When NaMgSb (P4/nmm) is measured, the volume is 27.57 Å³/atom (diffraction). Calculations on NaMgSb (space group P4/nmm) with PET-OMat-S (machine-learned potential) yield a volume of 28.0 A^3/atom.
Calculations on Sc3BiC (space group R-3m) with PBEsol yield a volume of 18.4 A^3/atom.